First-principles data

| formula | symmetry | system | functional | remark | result | expt. |
|---|---|---|---|---|---|---|
| LiGaGeO4 | R-3, no. 148 | - | r2SCAN shifted to the HSE06 gap | - | refractive index extrapolated to infinite wavelength 1.68; optical dielectric constant 2.82; index of refraction at 589 nm 1.70; Δn (long-wavelength limit) 0.020; birefringence at a wavelength of 589 nm 0.020; V-number 47 | - |
| Pt(111)/PdCu3(111) interface, fit 2 | - | - | r2SCAN+rVV10 | - | work of separation per unit area 3.85 J/m2; smallest cross-interface atomic separation 2.44 Å; work function of Pt minus that of PdCu3 0.821 eV | - |
| InVSbF6 | P3, no. 143 | - | r2SCAN+U+rVV10 | - | shear modulus 10.8 GPa; E 27.9 GPa; Poisson ratio 0.29; ρ 4.59 g/cm3; modulus of hydrostatic compression 10.9 GPa; universal anisotropy index A^U 5.5 | - |
| CeEuOS2 | P4/nmm, no. 129 | - | r2SCAN meta-GGA | - | magnetization 0.75 T; degree of spin polarisation at the Fermi energy 100 % | - |
| PdNi2Sn4 | P-1 | - | r2SCAN meta-GGA | - | volume 18.7 A^3/atom | - |
| leiteite (ZnAs2O4) | - | selenium substitutional on arsenic, Wyckoff position 4e at (0.49, 0.72, 0.91) | r2SCAN+rVV10 with HSE06 band edges | further charges may be stable | zero-phonon line for hole capture in charge state -1 2.76 eV; structural relaxation energy after a defect of charge -1 captures a hole 0.93 eV; average phonon energy ⟨ħω⟩ for hole trapping at a defect of charge -1 48 meV; HR factor S, lower limit (h⁺ capture, charge state -1) 19.1; classical NMP hole-capture barrier (initial charge state -1) 0.91 eV; vertical emission energy for radiative hole capture by the -1 state 1.83 eV | - |
| GdAcV2O8 | I-4m2, no. 119 | - | r2SCAN meta-GGA | - | ⟨q_Bader⟩(Gd) 2.27 e; ⟨q_Bader⟩(Ac) 2.37 e; ⟨q_Bader⟩(V) 2.26 e; ⟨q_Bader⟩(O) -1.15 e | - |
| Mn2TiAl | P4/mmm, no. 123 | - | r2SCAN meta-GGA | - | unscreened Drude ħω_p 3.00 eV; minimum unscreened plasma energy over polarizations 0.21 eV; lowest plasmon excitation energy 16.86 eV; absorptance averaged over the solar spectrum in the opaque limit 47 %; T_vis of a 10 nm film 23 %; spectral width of the hyperbolic regime 0.10 eV | - |
| NaLi2CuBr4 | I-42m, no. 121 | copper-on-lithium antisite defect | r2SCAN+rVV10 with HSE06 band edges | - | unpaired-electron count n_unp at a net charge of +1 1; unpaired-electron count n_unp at a net charge of 0 0.00 | - |
| LaCu2F6 | C2/m | - | r2SCAN meta-GGA | - | average phonon frequency ⟨ω⟩ 207 cm⁻¹; θD (from mean phonon frequency) 397 K; largest gap in the phonon spectrum 13 cm⁻¹; zero-point energy 38.5 meV per atom; constant-volume specific heat (Cv, 298 K) 0.534 kJ/(kg K) | - |
| Mg4SnSe2Te3 | R3m, no. 160 | - | GGA-PBEsol | - | volume 24.7 A^3/atom | - |
| Cr2ZrVO6 | R3, no. 146 | - | r2SCAN meta-GGA | - | ρ 5.34 g/cm3; energy above the lowest-energy combination of other phases 65 meV per atom; cohesive energy Ec 6.17 eV atom⁻¹ | - |
| YGa2Si | P4/mmm | - | r2SCAN meta-GGA | - | unscreened Drude ħω_p 7.51 eV; minimum unscreened plasma energy over polarizations 7.37 eV; lowest plasmon excitation energy 14.90 eV; LSPR quality factor −ε′/ε″ (λ = 633 nm) 0.47; absorptance averaged over the solar spectrum in the opaque limit 24 %; T_vis of a 10 nm film 15 % | - |
| Cs2RbRuO4 | C2, no. 5 | - | r2SCAN shifted to the HSE06 gap | - | calculated absorption threshold measured from the band-gap energy 0.24 eV; E_onset (direct absorption, α = 10/μm) 2.59 eV; α at 589 nm (direct transitions only) 0.00 per μm; ideal solar conversion efficiency of a 0.5 micron thick PV cell without phonon-assisted absorption 12.9 % | - |
| Co2MnS4 | Fd-3m | - | r2SCAN shifted to the HSE06 gap | - | refractive index extrapolated to infinite wavelength 3.26; optical dielectric constant 10.6; index of refraction at 589 nm 3.96; E_onset (direct absorption, α = 1/μm) 2.30 eV; calculated absorption threshold measured from the band-gap energy 0.50 eV; E_onset (direct absorption, α = 10/μm) 2.35 eV | - |
| LiEu2Ge3 | Pnnm | - | r2SCAN meta-GGA | - | wavelength of the dip in reflectivity 660 nm; reflectivity at the dip 39 % | - |
| Sr3AlSb3 | Cmce, no. 64 | - | diffusion Monte Carlo on cohesion (with LDA's fixed nodes) | - | DMC cohesive energy 3.37 eV atom⁻¹ | - |
| LuZn3GaO6 | R3m, no. 160 | - | r2SCAN meta-GGA | - | calculated smallest direct band-gap energy Eg,dir 2.01 eV | - |
| BaCu2Si | P63/mmc | (11-20) surface, 10.3 Å film | GGA-PBEsol | doubtful | electronic DOS in a window of about ±0.2 eV centered on the Fermi energy 0.375 states/eV per atom | - |
| CaZnSbF | P4/nmm, no. 129 | at 300 kelvin | r2SCAN meta-GGA | - | cubic anharmonic force as a percentage of the harmonic force at classical thermal displacements 24; percentage share of four-phonon interactions in the scattering of heat-conducting phonons 15; 100 × κC/(κP + κC) 10 | - |
| PaSeCl2 | P21/m, no. 11 | - | r2SCAN+rVV10 | - | energy above hull (E_hull) 102 meV per atom; cohesive energy Ec 4.99 eV atom⁻¹; ρ 5.17 g/cm3; formation energy with SOC -1.943 eV atom⁻¹ | - |
| Sc5AuIn4 | P4/mmm, no. 123 | - | r2SCAN meta-GGA | - | ⟨q_Bader⟩(Sc) 1.35 e; ⟨q_Bader⟩(Au) -1.69 e; ⟨q_Bader⟩(In) -1.27 e | - |
| VNi5Ir6 | Immm, no. 71 | - | r2SCAN meta-GGA | - | Vzz(V) -1.15 ×10²¹ V/m²; quadrupole asymmetry parameter for vanadium 0.01; magnitude of the V quadrupole coupling constant 1.45 MHz; highest NQR transition frequency for V 0.311 MHz | - |
| MnRh3Zn2 | Cmmm, no. 65 | - | r2SCAN meta-GGA | - | g(EF) 0.49 per eV per atom | - |
| Ag2Hg5GeS8 | I-4m2, no. 119 | - | G0W0 with spin-orbit coupling | - | calculated bandgap 0.53 eV | - |
| Au4In2Sn3BiSb2 | I-42m | - | DFT-LDA | doubtful: it includes the strain energy of another functional's geometry | E_f -0.09 eV atom⁻¹ | - |
| tau-Co20Al3B6 | - | - | r2SCAN meta-GGA | - | zero-point lattice expansion ΔV/V 0.83 % of volume; volume V at T = 300 K 9.84 A^3/atom; mass density at 300 K 7.71 g/cm3; bulk modulus without zero-point or thermal effects 224 GPa; bulk modulus K at T = 0 K 218 GPa; bulk modulus K at T = 300 K 212 GPa | - |
| TlPu2I6 | P-31m, no. 162 | - | r2SCAN+U | - | E_f -1.35 eV atom⁻¹ | - |
| Cu3TaSe3Te | R3m, no. 160 | - | PET-OMAD-S+D3(BJ) (machine-learned potential) | - | minimum optical phonon frequency ω_min at the Γ point (imaginary modes negative) 61.73 cm⁻¹; average κL at 300 K 4.157 W/(m K); lattice thermal conductivity κ⊥ (normal to c) at 300 K 4.030 W/(m K); c-axis lattice thermal conductivity at 300 K 4.409 W/(m K); direction-averaged lattice contribution to the thermal conductivity at 300 K with every element isotopically pure 4.198 W/(m K) | - |
| Ag2CdSiS4 | Pmn21, no. 31 | palladium substitutional on cadmium, substituted fraction x = 1/4 | r2SCAN+rVV10 | - | calculated largest gap near EF 1.110 eV; calculated electronic gap between occupied and empty levels 0.246 eV | undoped Ag2CdSiS4 (Pmn21): band gap 2.56 eV (powder, diffuse reflectance) |
| InAs0.75P0.25/In0.875Ga0.125As heterojunction, strained to InAs0.75P0.25 (001) | - | - | HSE06+SOC | - | conduction band discontinuity ΔEc (positive if higher in In0.875Ga0.125As) -0.117 eV; valence band discontinuity ΔEv (positive if higher in InAs0.75P0.25) -0.091 eV; calculated bandgap of InAs0.75P0.25 0.544 eV; calculated bandgap of In0.875Ga0.125As 0.335 eV | - |
| Ca4Cu2Ga3 | C2/m, no. 12 | - | r2SCAN meta-GGA | - | average Bader volume of Ca 18.7 Å3; average Bader volume of Cu 22.9 Å3; average Bader volume of Ga 30.0 Å3 | - |